DFT results

Calculations on SrPbI4 (P2/m) with r²SCAN+rVV10 yield a nearest neighbours (Pb–I) of 3.24 Å and a nearest neighbours (Sr–I) of 3.27 Å. With SG4, we obtain for CuAgSi4P6 (Cm) a formation energy of -0.2 eV/atom. With DFT (r2SCAN), we obtain for NaClO2 (C2/c) a hole mass (at 3° from [10−1]) of 3.4 m_e, a hole mass (at 2° from [101]) of 6.7 m_e and a hole mass (along b) of 16 m_e. Calculations on SrEuTe2 (R-3m) with r²SCAN+rVV10 yield an interband ε2 (0.5 eV) of 3.2, an interband ε2 (0.75 eV) of 2.2, an interband ε2 (1 eV) of 1.7, an interband ε2 (1.25 eV) of 1.5, an interband ε2 (1.5 eV) of 1.4 and an interband ε2 (2 eV) of 0.74. As measured, HfSiO4 (I41/amd) has a volume of 10.73 Å³/atom (diffraction). With vdW-DF-cx, we obtain for hafnium silicate (HfSiO4) (I41/amd) a volume of 11 Å³/atom. With r²SCAN+rVV10 shifted to the HSE06 gap, we obtain for AlSe (R3m) a computed onset above band gap of 1.21 eV, an onset of direct absorption at 10 per μm of 3.33 eV, a direct absorption at 589 nm of 0.00 per μm and an efficiency of an ideal solar cell 0.5 μm thick by direct absorption of 2.4 %. Calculations on holes in the valence band of InSbSe (Cm) with r²SCAN + SOC yield a Seebeck coefficient at 900 K (doping 1e+18 per cm³) of 658 μV/K, a Seebeck coefficient at 900 K (doping 1e+19 per cm³) of 466 μV/K, a Seebeck coefficient at 900 K (doping 1e+20 per cm³) of 273 μV/K and a Seebeck coefficient at 900 K (doping 1e+21 per cm³) of 108 μV/K. Calculations on CePuAs2 (P4/mmm) with r²SCAN+rVV10 yield a net magnetic moment of 0.0 μB/atom.